With DFT (r2SCAN), we obtain for LaNi2Sn2 intermetallic in P4/nmm an atomic volume of 20 Å3/atom.
Calculations on Tc2Al5 intermetallic in C2/m with DFT (r2SCAN) yield a mass per unit volume of 5.52 g/cm^3, an E_coh of 4.88 eV/atom and a total DOS at the Fermi energy of 0.193 per eV per atom.
Calculations on strontium magnesium antimonide (SrMg2Sb2) in P-3m1 with PET-OMAD-S (machine-learned potential) yield a single-crystal elastic constant C44 of 29.02 GPa, a Voigt-Reuss-Hill Poisson ratio ν_VRH of 0.229, a longitudinal sound velocity vl (polycrystalline) of 4.112 km s⁻¹, a shear sound speed (polycrystalline) of 2.439 km s⁻¹ and an elastic Debye temperature θD of 260.2 K.
Calculations on FrLaS2 in R3m with r2SCAN+rVV10 yield a net magnetization of 0.0 Bohr magnetons per atom.
With DFT (PBE), we obtain for AgNiSn2 intermetallic in P-3m1 a density of states within about 0.2 eV of the Fermi energy of 0.442 states/eV per atom and a ⟨vF⟩ of 7.545 10⁵ m/s.
With DFT (PBEsol), we obtain for ordered AlP0.5Sb0.5 in P-4m2 (+1% strain applied along the [100] axis) a K0 of 66 GPa.
With hybrid DFT (HSE06), we obtain for cesium silver indium phosphide (Cs2AgInP2) in Ibam a calculated minimum direct band gap of 1.95 eV.
Calculations on rhombohedral perovskite AlLaO3 (pressure: 8 GPa) with DFT (PBEsol) yield an a-axis lattice constant of 5.291 Å, a lattice parameter c of 12.91 Å, a mass per unit volume of 6.811 g/cm^3, a mean nearest-neighbour distance of 1.997 Å, a min. Al–1NN distance of 1.875 Å and a d_max from Al to its first coordination shell of 1.875 Å. In experiments on AlLaO3 (R-3c) at ambient pressure, a = 5.365, c = 13.111 Å (neutron powder diffraction). In experiments on AlLaO3 (perovskite, R-3c) at ambient pressure, the density is 6.532 g/cm³ (from unit-cell volume).